La4BiSe3 (Pmmm) | r²SCAN+rVV10 | maximum ρλ over the transport axes: 29.3 ×10⁻¹⁶ Ω m²
Hf$_3$Zr$_3$NbN$_8$ (R$\bar{3}$m) | r²SCAN | C$_{11}$: 465 GPa | C$_{12}$: 132 GPa | C$_{13}$: 146 GPa | C$_{33}$: 437 GPa | C$_{44}$: 186 GPa | C$_{14}$: -27.3 GPa
Ag$_2$CuO$_2$ (Immm) | r²SCAN+U | DOS at the Fermi level: 0.13 per eV per atom
GdNbO$_4$ (P2/c) | HSE | computed smallest direct gap: 5.29 eV; vs expt.: GdNbO4 (monoclinic fergusonite, C2/c): band gap = 4.93 eV (powder, UV-vis diffuse reflectance)
Pt3In2Sn2 (C2/m) | r²SCAN | C$_{11}$: 169 GPa | C$_{12}$: 92.5 GPa | C$_{13}$: 95.2 GPa | C$_{22}$: 170 GPa | C$_{23}$: 97.2 GPa | C$_{33}$: 179 GPa
Rb2Cu2MnS4 (P42/mcm) | r²SCAN with spin–orbit coupling | orbital contribution to the Cu magnetic moment with spins oriented along the c axis: 0.021 μ_B | orbital contribution to the S magnetic moment with spins oriented along the c axis: -0.003 μ_B | orbital moment μ$_L$ of Cu for spins parallel to the a axis: 0.017 μ_B | orbital moment μ$_L$ of S for spins parallel to the a axis: -0.002 μ_B
SrAlBi (Pnma) | r²SCAN+rVV10 | reflectivity at 450 nm: 50 % | reflectivity at 550 nm: 50 % | reflectivity at 633 nm: 47 % | reflectivity at 650 nm: 47 %
Ge$_2$AsS$_2$ (C2/m) | r²SCAN+rVV10 | Ge-4s N(E$_F$) per eV per Ge atom: 0.098 | Ge-4p N(E$_F$) per eV per Ge atom: 0.096 | As-4s N(E$_F$) per eV per As atom: 0.006 | As-4p N(E$_F$) per eV per As atom: 0.079 | S-3p N(E$_F$) per eV per S atom: 0.19
LaIn$_2$Sn (P4/mmm) | r²SCAN | atomic volume: 27.3 Å³/atom
La$_5$Zn$_2$O$_2$ (Ima2) | r²SCAN+rVV10 | formation energy per atom: -1.47 eV/atom
AuInZrTe$_3$ (Cmcm) | r²SCAN+rVV10 | average net Bader charge per Au atom: -0.48 e | average net Bader charge per In atom: 0.59 e | average net Bader charge per Zr atom: 1.75 e | average net Bader charge per Te atom: -0.62 e
BaAu$_{10}$Sn (Pmmm) | r²SCAN | average net Bader charge per Ba atom: 1.42 e | average net Bader charge per Au atom: -0.21 e | average net Bader charge per Sn atom: 0.70 e